Calculated properties

r²SCAN+U predicts that Li5Mn4O10 in No. 1 has a max. atomic moment of 3.28 μ_B, a magnetization of 0.00 T and a ferromagnetic stabilization energy relative to the lowest competing magnetic order of -8 meV per magnetic atom. DFT (LDA) gives AcH3 in No. 176 a TD-DFT optical penetration depth δp at λ = 30.4 nm of 78.7 nm, a TD-DFT optical penetration depth δp at λ = 58.4 nm of 13.9 nm, a TDDFT reflectance at 30.4 nm of 0.28 %, a TDDFT reflectance at 58.4 nm of 2.9 % and a ratio of the absorption depth at 30.4 nm to that at 58.4 nm of 5.7. DFT-r2SCAN predicts that B4S4Si in No. 82 has a mass per unit volume of 2.77 g/cm^3 and a cohesive energy of 4.89 eV/atom. In the lab, Bi2LaLi3 (P-3m1) shows a volume of 24.06 Å³/atom (200 K, diffraction). r²SCAN+rVV10 gives Bi2LaLi3 in No. 164 an average volume per atom of 24 Å3/atom.